The first ionization potential of francium is 4.07 eV. What is the first ionization potential of radium? It is 5.28 eV. The element actinium has a first ionization potential of 5.38 eV. What is the first ionization potential of thorium? It is 6.31 eV.